First-principles data

BaLaBiCuO₅ (P4mm)
functional: r²SCAN+U
E_hull: 83 meV/atom
D_calc: 7.16 g/cm^3
spin-orbit-corrected formation energy per atom: -2.193 eV per atom

Nb₄Mn₄Ni₄Tl₃Ga (P4̄3m)
functional: DFT-r2SCAN
remark: not the ground state; doubtful; without LO-TO splitting
ω_max(Γ): 218 cm^-1

La₂MnIr₃Ge₄ (P4̄m2)
functional: DFT-r2SCAN
electronic DOS at the Fermi energy: 0.56 per eV per atom

CaPdPb (P6̄2m)
functional: DFT-r2SCAN
shear modulus: 25.9 GPa
E: 68.5 GPa
Poisson's ratio ν: 0.32
D_calc: 8.43 g/cm^3
bulk modulus: 62.4 GPa
universal anisotropy index A^U: 1.4

P-6m2 WC(11-20) on P2/c GdTaO4(001)
functional: r²SCAN+rVV10
shortest distance across the interface: 2.10 Å
interfacial dipole energy: 0.819 eV

Er₂Ru₃Si₅ (Ibam)
functional: DFT-r2SCAN
unscreened Drude plasma frequency ħω_p: 1.67 eV
smallest eigenvalue of the unscreened plasma frequency tensor: 1.06 eV
lowest bulk plasmon energy: 19.45 eV
solar absorptance of an opaque sample: 53 %
VLT (10 nm film): 28 %
spectral width of the indefinite-permittivity range: 0.00 eV

Sn₃BrCl₅ (C2/m)
functional: r²SCAN+rVV10
E_hull: 75 meV/atom
energy of cohesion: 3.13 eV per atom
D_calc: 3.58 g/cm^3
spin-orbit-corrected formation energy per atom: -1.073 eV per atom

Pmmn CuTe(001)/P6̄m2 InSe(0001)
functional: r²SCAN+rVV10
remark: this method failed a lab check: work of separation
ideal work of separation: 0.24 J/m^2

strontium zinc oxide (SrZnO₂) (P3₁21)
functional: HISS
volume: 15 Å^3/atom
lab value: SrZnO2 (Pnma): volume 13.90 Å³/atom (diffraction)

Li₂BaHfCl₈ (C2/m)
functional: r²SCAN+rVV10 shifted to the HSE06 gap
zero-frequency electronic refractive index: 1.75
optical permittivity ε_opt: 3.07
n(589 nm): 1.78
birefringence Δn at long wavelengths: 0.049
birefringence at a wavelength of 589 nm: 0.055
reciprocal dispersive power: 34

quadruple perovskite LaCu₃Mn₄O₁₂
functional: r²SCAN+U
remark: metallic, and in good metals electrons carry most of the heat
ratio of bulk to shear moduli (K/G): 2.02
longitudinal wave velocity: 7.48 km s⁻¹
S-wave velocity VS: 4.08 km s⁻¹
average speed of sound: 4.56 km s⁻¹
θ_Debye: 634 K
minimum phonon thermal conductivity: 1.9 W/(m K)

Ru₃Al₂Sn (P4/mmm)
functional: DFT-r2SCAN
computed energy gap: 0.0 eV

RbLiFeBr4 (I-4)
functional: DFT-HSE06
computed lowest direct bandgap: 3.67 eV

BaZrN₂ (P4/nmm), +3% [001] uniaxial strain
functional: DFT-r2SCAN
computed energy gap: 1.5 eV
lab value: unstrained BaZrN2 (P4/nmm): band gap 1.97 eV (polycrystal, optical absorption edge)

MnCo₅Ni₂ (I4/mmm)
functional: MACE-MPA-0 (machine-learned potential)
min. optical phonon freq. at Γ (imag. as negative): 98.39 cm^-1

Pb₃ZrTiRuO₉ (Amm2)
functional: DFT-r2SCAN
formation energy per atom: -2.1 eV per atom